CoPd₅Pb₄Se₄ (P2/m) / r²SCAN / largest atomic moment 1.73 μB / magnetisation 0.00 T / size of the spin polarisation at Fermi level 0.00 % / lead of parallel spins over the best other order -11 meV per magnetic atom
CsFeI₃ (C2/c) / r2SCAN+U+rVV10 / largest atomic moment 3.63 μB / magnetisation 0.00 T / lead of parallel spins over the best other order -12 meV per magnetic atom
Ni₉Sn (P-3m1) / r²SCAN (remark: the magnetic order is undecided) / largest atomic moment 0.85 μB / magnetisation 0.00 T / size of the spin polarisation at Fermi level 0.00 % / lead of parallel spins over the best other order -2 meV per magnetic atom
CsFe₃V₂O₁₀ (R3) / r2SCAN+U / largest atomic moment 3.85 μB / magnetisation 0.00 T / lead of parallel spins over the best other order -182 meV per magnetic atom
CuZr₂O₅ (P2₁/c) / r2SCAN+U+rVV10 / largest atomic moment 0.65 μB / magnetisation 0.00 T / lead of parallel spins over the best other order -2.7 meV per magnetic atom
Ba₃Fe₃N₅ (P-1) / r²SCAN / largest atomic moment 2.75 μB / magnetisation 0.00 T / size of the spin polarisation at Fermi level 0.00 %
GdFeNi₄ (Cmmm) / r²SCAN / largest atomic moment 7.16 μB / magnetisation 0.39 T / size of the spin polarisation at Fermi level 42 % / lead of parallel spins over the best other order -33 meV per magnetic atom; vs lab value: GdFeNi4 (P6/mmm): saturation moment per atom = 0.542 μB
VFe2Be (Fm-3m) / r²SCAN / largest atomic moment 0.87 μB / magnetisation 0.28 T / size of the spin polarisation at Fermi level 94 %
Ca2Y2Hf4N7 (P-3m1) / r²SCAN (remark: the magnetic order is undecided) / largest atomic moment 0.26 μB / magnetisation 0.02 T / size of the spin polarisation at Fermi level 47 % / lead of parallel spins over the best other order 0.0 meV per magnetic atom
Be₃CoS₄ (I-42m) / r²SCAN / largest atomic moment 2.31 μB / magnetisation 0.00 T / lead of parallel spins over the best other order -16 meV per magnetic atom
Pt₂CoGa (I4/mmm) / r²SCAN / largest atomic moment 2.04 μB / magnetisation 0.46 T / size of the spin polarisation at Fermi level 7 % / lead of parallel spins over the best other order 94 meV per magnetic atom
Zn3Al24O40 (Cm) / r²SCAN (remark: the magnetic order is undecided) / largest atomic moment 0.61 μB / magnetisation 0.04 T / size of the spin polarisation at Fermi level 66 % / lead of parallel spins over the best other order 0.0 meV per magnetic atom
LiZr₃Zn₄ (Im-3m) / r²SCAN (remark: the magnetic order is undecided) / largest atomic moment 0.11 μB / magnetisation 0.05 T / size of the spin polarisation at Fermi level 36 % / lead of parallel spins over the best other order 1 meV per magnetic atom
Ti₄TcO₁₀ (I4₁/a) / r²SCAN / largest atomic moment 1.63 μB / magnetisation 0.00 T / lead of parallel spins over the best other order -8 meV per magnetic atom
Li₆Ti₄Te₉ (P-3m1) / r²SCAN (remark: the magnetic order is undecided) / largest atomic moment 1.00 μB / magnetisation 0.09 T / lead of parallel spins over the best other order 2 meV per magnetic atom
K2NiF4-type Sr₂VO₄ / r²SCAN (remark: the magnetic order is undecided) / largest atomic moment 0.80 μB / magnetisation 0.13 T / size of the spin polarisation at Fermi level 99 % / lead of parallel spins over the best other order 0.0 meV per magnetic atom
Mn5Fe2H13 (R3) / r²SCAN / largest atomic moment 3.74 μB / magnetisation 0.00 T / size of the spin polarisation at Fermi level 0.00 % / lead of parallel spins over the best other order -164 meV per magnetic atom
La5Nb2O12 (C2/m) / r²SCAN / largest atomic moment 0.20 μB / magnetisation 0.00 T / lead of parallel spins over the best other order -4 meV per magnetic atom
Ti6Mn6Fe3Ga2Si (C2/m) / r²SCAN / largest atomic moment 2.91 μB / magnetisation 0.65 T / size of the spin polarisation at Fermi level 15 %
Li₂FeF₄ (I4₁/amd) / r2SCAN+U (remark: the magnetic order is undecided) / largest atomic moment 3.41 μB / magnetisation 0.66 T / lead of parallel spins over the best other order 0.0 meV per magnetic atom
Na₂NbI₆ (R-3) / r2SCAN+rVV10 (remark: the magnetic order is undecided) / largest atomic moment 0.80 μB / magnetisation 0.04 T / lead of parallel spins over the best other order 0.0 meV per magnetic atom
GdScGe (I4/mmm) / r²SCAN / largest atomic moment 7.32 μB / magnetisation 1.32 T / size of the spin polarisation at Fermi level 62 % / lead of parallel spins over the best other order 60 meV per magnetic atom; vs lab value: saturation moment per atom = 2.333 μB (approximate)
BaGd₂Te₄ (Pnma) / r²SCAN (remark: the magnetic order is undecided) / largest atomic moment 7.03 μB / magnetisation 0.00 T / lead of parallel spins over the best other order -1 meV per magnetic atom
NiCuAuSe (Immm) / r2SCAN+rVV10 / largest atomic moment 0.61 μB / magnetisation 0.00 T / size of the spin polarisation at Fermi level 0.00 % / lead of parallel spins over the best other order -22 meV per magnetic atom